HSE06 run on SrCa7Ni4 (P1) (remark: doubtful: it includes the strain energy of another functional's geometry) finished: formation energy = -0.05 eV per atom
r²SCAN+rVV10 run on NbAtCl₃ (Immm) finished: electron effective mass = 3.20 electron masses
r²SCAN+U+rVV10 run on MoC₄O₄F₆ (P-1) finished: shear modulus = 6.8 GPa, Young's modulus = 17.6 GPa, Poisson ratio = 0.30, density = 2.82 g/cm³, hydrostatic bulk modulus = 13.7 GPa, universal anisotropy index = 3.3
LDA run on Fe6AlCd (Pm-3), 1 + 1 superlattice finished: magnetic moment = 1.59 μB per atom
r²SCAN+rVV10 run on ScNa₂RbCl₆ (C2) finished: volume = 30.1 Å³ per atom
HSE06 + SOC run on KMgPO4·H2O (Pmn21), holes (remark: The holes are so heavy that they may hop rather than move in bands, which the calculation assumes) finished: highest power factor over relaxation time (300 K) = 10 ×10¹⁰ W/(m K² s), highest power factor over relaxation time (600 K) = 12 ×10¹⁰ W/(m K² s), highest power factor over relaxation time (900 K) = 13 ×10¹⁰ W/(m K² s)
r²SCAN+rVV10 run on C₃H₅ClCu₂N₄S (C2/c) finished: hole mass (at 15° from the normal to the ab plane) = 14 m_e, hole mass (at 15° from a) = 44 m_e
r²SCAN+rVV10 run on monoclinic TaSe₃(10-1) grown on hexagonal Ru(0001) finished: work of separation = 1.44 J/m², shortest distance across = 2.37 Å, contact potential = 0.122 eV
MS1 run on tetragonal perovskite cesium strontium chloride finished: volume = 36.7 Å³ per atom
PBEsol run on ZrInSn2 (P4/mmm) finished: resistivity times mean free path, ρλ (mean over directions) = 9.538 10⁻¹⁶ Ω m², resistivity times mean free path, ρλ (in the basal plane) = 9.735 10⁻¹⁶ Ω m², resistivity times mean free path, ρλ (along c) = 9.169 10⁻¹⁶ Ω m², Poisson's ratio (Hill average) = 0.374
r2SCAN run on Al₅PdNiSr (Imm2) finished: elastic constant (C11) = 151 GPa, elastic constant (C12) = 58.1 GPa, elastic constant (C13) = 36.4 GPa, elastic constant (C22) = 164 GPa, elastic constant (C23) = 57.5 GPa, elastic constant (C33) = 134 GPa
r2SCAN run on PrPdIn (P-62m) finished: superconducting temperature at other mu star without 4f moments (0.10) = 9.5 K, superconducting temperature at other mu star without 4f moments (0.16) = 6.8 K
LDA run on Ru₂Si (P-62m) finished: density of states within about 0.2 eV of the Fermi level = 0.777 states/eV per atom
r2SCAN run on PbFe2SnO6 (Pmn21), (010) surface, 11.0 Å film (remark: not the ground state; doubtful) finished: work function = 4.41 eV
r2SCAN run on Sn₄PtRhCa₂ (Amm2) finished: states at the Fermi level = 0.36 per eV per atom
PBEsol run on gallium orthotantalate (GaTaO₄) (I4₁md) finished: lowest optical phonon at the zone centre (negative if imaginary) = 76.85 cm⁻¹, mean electronic relative permittivity = 5.190, mean lattice thermal conductivity at 300 K = 6.710 W/(m K), lattice thermal conductivity across the c axis at 300 K = 6.711 W/(m K), lattice thermal conductivity along the c axis at 300 K = 6.706 W/(m K), mean lattice thermal conductivity at 300 K with a single isotope of each element = 6.718 W/(m K)
r²SCAN+U run on FeSrF₆ (P-1) finished: formation energy = -2.95 eV per atom
r2SCAN run on Sr2In7Sn (P-4m2) (remark: elastically unstable) finished: density = 6.13 g/cm³
r²SCAN+rVV10 run on Hg₈CuAs₈P₇ (Cm) finished: magnetic moment = 0.00 μB per atom
r²SCAN+rVV10 with HSE06 band edges run on cubic gallium(III) antimonide, antisite Sb on the Ga sublattice finished: emission width at 300 K (electron capture at charge +2) = 0.19 eV
r²SCAN+rVV10 run on A15 BiNb₃ finished: volume = 19.0 Å³ per atom
HSE06 run on AgLaOTe (P4/nmm), O-site vacancy (remark: further charges may be stable) finished: transition level above valence band (+2/+1) = 0.61 eV, transition level below conduction band (+2/+1) = 1.79 eV, transition level above valence band (+1/0) = 1.53 eV, transition level below conduction band (+1/0) = 0.87 eV
r²SCAN + SOC run on bismuth telluride iodide (BiTeI) (P3m1), holes (remark: The undoped crystal's own electrons and holes change the coefficient by 10 μV/K or more up to 10¹⁹ per cm³ at 600 K and up to 10¹⁹ at 900 K, and the second set's often at heavier doping and lower temperature too. Those values, of which some even have their sign reversed, hang on the gap, and on giving electrons and holes the same relaxation time. r2SCAN usually makes a gap too narrow. HSE06 gives these bands a gap of 0.44 eV) finished: Seebeck coefficient at 900 K (doping 1e+18 per cm³) = -38 μV/K, Seebeck coefficient at 900 K (doping 1e+19 per cm³) = 171 μV/K, Seebeck coefficient at 900 K (doping 1e+20 per cm³) = 245 μV/K, Seebeck coefficient at 900 K (doping 1e+21 per cm³) = 117 μV/K
HSE06 run on CuTmB₅O₁₀ (Ibam) (remark: 4f moments left out) finished: sizes of the largest moments within atomic spheres (Cu) = 0.78 μB
r2SCAN run on RuHfTe (F-43m) finished: mean on site force constant (Hf) = 197 N/m, mean on site force constant (Ru) = 210 N/m, mean on site force constant (Te) = 188 N/m
r²SCAN+rVV10 run on δ-NbN(100) grown on orthorhombic Zn₂SnO₄(001) [spinel (100)] finished: shortest distance across = 2.15 Å, interface dipole = -0.48 eV
r²SCAN + SOC run on SnBaS₃ (Pnma), holes (remark: The undoped crystal's own electrons and holes change the coefficient by 10 μV/K or more up to 10¹⁸ per cm³ at 900 K, and the second set's often at heavier doping and lower temperature too. Those values hang on the gap, and on giving electrons and holes the same relaxation time. r2SCAN usually makes a gap too narrow) finished: Seebeck coefficient at 600 K (doping 1e+18 per cm³) = 692 μV/K, Seebeck coefficient at 600 K (doping 1e+19 per cm³) = 494 μV/K, Seebeck coefficient at 600 K (doping 1e+20 per cm³) = 296 μV/K, Seebeck coefficient at 600 K (doping 1e+21 per cm³) = 111 μV/K
r²SCAN+rVV10 run on AlZnSbTe (Pmm2) finished: bulk modulus = 53 GPa
r2SCAN run on WSnBa₂O₆ (R-3) finished: volume = 15.8 Å³ per atom
r²SCAN+U run on Cu₂Y₂O₅ (Pm) finished: formation energy = -2.47 eV per atom; vs observed: Cu2Y2O5 (Pna21): formation enthalpy -2210 kJ/mol (powder, 298.15 K)
r²SCAN+rVV10 run on P63/mmc NiSb(0001) on R-3m TlErS2(0001) finished: shortest distance across = 2.29 Å, interface dipole = 1.89 eV
r2SCAN run on PtCu6Au5 (Immm) finished: interband ε2 (0.5 eV) = 36, interband ε2 (0.75 eV) = 41, interband ε2 (1 eV) = 33, interband ε2 (1.25 eV) = 21, interband ε2 (1.5 eV) = 14, interband ε2 (2 eV) = 12